[PBEsol+DMFT] Pd4S (P-421c), -1% uniaxial strain along [110]: linear specific heat coefficient γ = 6.305 mJ/(mol K²)
[PBEsol+DMFT] CV₂ (P-3m1, #164), uniaxial strain ε = +1.2% along [0001]: linear specific heat coefficient γ = 3.048 mJ/(mol K²); vs experiment: unstrained VC0.5 (alloy, orthorhombic, Pbcn): Sommerfeld coefficient 2.27 mJ/(mol K²)
[PBEsol+DMFT] Co₅Cr (P4/mmm, #123): linear specific heat coefficient γ = 59.256 mJ/(mol K²)
[PBEsol+DMFT] Co2PtNi3 (P3m1): linear specific heat coefficient γ = 115.26 mJ/(mol K²)
[PBEsol+DMFT] RuB, (11-20)-oriented film, ~7 Å thick: linear specific heat coefficient γ = 3.044 mJ/(mol K²)
[PBEsol+DMFT] Zr2Nb2CO3 (Cmmm), on the lattice of Zr2Nb2CN3: linear specific heat coefficient γ = 9.280 mJ/(mol K²)
[PBEsol+DMFT] VTiGe (I4/mmm, #139), (001)-oriented surface, 20.8-Å-thick slab: linear specific heat coefficient γ = 7.539 mJ/(mol K²)
[PBEsol+DMFT] Mn₃P (I-4, #82): linear specific heat coefficient γ = 26.888 mJ/(mol K²); vs experiment: Sommerfeld coefficient 104 mJ/(mol K²)